PbBi2Te2Se2 (space group P2/m), -1.5% uniaxial strain along [100] by rev-vdW-DF2 → calculated minimum vertical band gap 0.251 eV
Hf2ZrVN4 (space group Pmm2) by PET-MAD-S 1.6 (machine-learned potential) → lowest optical phonon frequency at Γ (imaginary shown as negative) 136.0 1/cm
Ba6RhS2Cl3 (space group C2/m) by r2SCAN+rVV10 → volume per atom 32.6 A^3/atom
geversite (PtSb2), (110) facet, top layer half a plane of Sb, then PtSb by r²SCAN → Sb surface-atom displacement along the outward normal, referenced to the slab center -0.01 Å
Bi2MgTiO6 (space group P1) by r²SCAN (remark: signs depend on the cell's orientation) → piezoelectric modulus e31 -0.03 C/m², piezoelectric modulus e32 -0.15 C/m², piezoelectric modulus e33 1.69 C/m², piezoelectric modulus e34 -0.37 C/m², piezoelectric modulus e35 0.59 C/m², piezoelectric modulus e36 -0.10 C/m²
siderite (FeCO3) by r2SCAN+D3 (remark: D3 may have made this false) → volume per atom 9.6 A^3/atom [expt.: volume = 9.76 Å³/atom (diffraction)]
LiSr3Be3(BO3)3F4 (space group R3m) by r²SCAN → largest component of the Pockels tensor 0.90 pm/V, (n³r)_max 3.60 pm/V, max. EO figure of merit n³r/εr (εr parallel to the field) 0.49 pm/V
Ba2MgSn6 (space group P-3m1), (10-10) facet, 6.0 Å film by HSE (remark: doubtful) → density of states within about 0.2 eV of the Fermi energy 0.355 states/eV per atom
Bi2GeO5 (space group C2/c) by r²SCAN → germanium 4p occupation number per atom 1.0, barycentre of the filled part of the Ge 4p band referenced to the valence band edge Ev -4.25 eV, oxygen 2p occupation number per atom 5.0, barycentre of the filled part of the O 2p band referenced to the valence band edge Ev -2.65 eV
C4H14Li2O12P4 (space group C2/c) by r2SCAN+rVV10 → mass per unit volume 1.94 g/cm3
Lu2Nb2S3O5 (space group P1) by r²SCAN → static relative permittivity 30.4
film of Mn2Au(001) on TiN(100) by r2SCAN+rVV10 → work per unit area to separate the interface into two free surfaces 1.91 J/m2, minimum interfacial distance 1.94 Å, interfacial contact potential 1.11 eV